compound	symmetry	case	expt.	functional	V/N [A^3/atom]
Zn₄O₃Se	I4̄2m	-	-	CAM-B3LYP	14.1
SrAgCuSi₂	F222	-	-	HSE12s	19.1
ε-dititanium nitride	-	+2.4% (110) biaxial strain	unstrained Ti2N (P42/mnm): volume = 12.37 Å³/atom (diffraction)	SevenNet-l3i5 (machine-learned potential)	12.8
Ir₄NiPd₃Si₄	I4̄2m	-	-	GGA-PBEsol	13.6
Ni6O5	P4/mmm	-	-	r²SCAN	9.2
Zn₅SeS₄	P3m1	-	-	r²SCAN	20.2
InZrSc₅Sn	Amm2	-	-	MACE-MPA-0 (machine-learned potential)	22.8
BiSb₃	R3̄m	-	-	HISS	32.9
CuNiV₄O₁₂	P1̄	-	-	r2SCAN+U	11.1
Fe₂Pt	P3̄m1	20 GPa	-	r2SCAN-L	12.3
BiSbV2O8	P2	+1.5% biaxial strain in the (100) plane	-	GGA-PBEsol	16.2
Sr₆Pt₂Au	P3̄1m	+1.2% (0001) biaxial strain	-	optB88-vdW	38.4